Simulation summary

At the HSE06 + SOC level, hole transport in orthorhombic ZrNiSi (Pnma) shows an absolute Seebeck coefficient S(T = 300 K) at doping level N = 1e+18 cm⁻³ of -25 uV/K, an absolute Seebeck coefficient S(T = 300 K) at doping level N = 1e+19 cm⁻³ of -25 uV/K, an absolute Seebeck coefficient S(T = 300 K) at doping level N = 1e+20 cm⁻³ of -22 uV/K and an absolute Seebeck coefficient S(T = 300 K) at doping level N = 1e+21 cm⁻³ of 34 uV/K. According to DFT-r2SCAN, delafossite PrCuO₂ (remark: without LO-TO splitting) has a highest Γ-point phonon frequency of 664 cm⁻¹. At the DFT-HSE06 level, orthorhombic Nb₃WSn₂ (Amm2) shows an incompressibility of 183 GPa. At the DFT-HSE06 level, orthorhombic BaHgSe₂ (Pmc2₁) shows a calculated minimum direct band gap of 1.66 eV. When it is measured, the band gap is 1.56 eV (optical diffuse reflectance spectroscopy). At the DFT-HSE06 level, triclinic Ge₄S₇O (P1) shows an electron band mass of 0.92 m_e. According to DFT-r2SCAN, rhombohedral Rh₂Zn₅ (R-3m) has a total magnetic moment per atom of 0.00 μB per atom. At the DFT-r2SCAN level, trigonal TlGeSbBr₆ (P312) (remark: doubtful) shows an electron band mass of 0.45 m_e. At the DFT-r2SCAN level, orthorhombic TiNb₁₄Cr (Cmmm) shows a resistivity–mean free path product along the worst axis of 10.7 ×10⁻¹⁶ Ω m² and a spin polarization P of the electric current of -10 %. According to DFT-PBEsol, CaF2-type NiSi₂ (+3.6% biaxial strain in the (111) plane, other dimensions held) has a wavenumber of the lowest-lying optical phonon at the Brillouin zone centre (negative if imaginary) of 255.3 cm⁻¹, a basal-plane ρe-ph at 300 K of 11.74 μΩ cm, a c-axis electron-phonon resistivity at 300 K of 12.73 μΩ cm, a λ of 0.319 and an electronic mean free path at T = 300 K of 11.09 nm. Measurements on unstrained NiSi2 (Fm-3m) find a resistivity of 50 μΩ cm (approximate) and a resistivity of 50 μΩ cm. According to WC, tetragonal ZrRhAu (110) (I4mm) (12.1 Å film) has a work function of 4.18 eV. At the r²SCAN with HSE06 band edges level, the H interstitial (Hᵢ) in hexagonal Sr₃GaN₃ (P6₃/m) shows a donor level (+1/0) above Ev of 1.41 eV and a donor level (+1/0) below Ec of 0.02 eV. According to DFT-r2SCAN, Na2PtC6N6 (P-31m) (+1% biaxial strain in the (0001) plane) has a volume per atom of 17.0 Å3/atom. At the r²SCAN+rVV10 level, Sr2MnGaTe5 (Cmc21) shows a saturation magnetization of 0.16 T and a spin polarization P at the Fermi energy of 87 %. At the r²SCAN+rVV10 level, the (011) surface of C8H12Cu2O8P2 (P21/c) (ending in half a plane of H over 3 H, from the bulk band edges) shows a surface ionization potential of 6.05 eV. According to DFT-r2SCAN, orthorhombic CaMnGa₄ (Pmma) has an absolute value of the nuclear quadrupole coupling constant of manganese of 14.1 MHz and a highest Mn NQR frequency of 3.85 MHz. According to DFT-HSE06, ScNi2 (Fd-3m) (-2% uniaxial strain along [001]) has a density of states within about 0.2 eV of the Fermi energy of 0.450 states/eV per atom.